r²SCAN shifted to the HSE06 gap+SOC predicts that NaLuTe2 (P-3m1) has an ordinary index no at 589 nm (E ⊥ c) of 3.03 and a n (E ∥ c, λ = 589 nm) of 2.71. In experiments on BiSeI (Pnma), the volume is 32.34 Å³/atom (293 K, diffraction). r²SCAN+rVV10 gives BiSeI (Pnma) a volume of 33.0 A^3/atom. r2SCAN predicts that Zr8C2N3 (C2/m) has a formation energy from the elements of -1.21 eV/atom. r²SCAN+U gives NiFeSi2O6 (C2/c) a logarithmic derivative of the magnetic moment with respect to volume of 0.01 and a bulk modulus B of 89.8 GPa.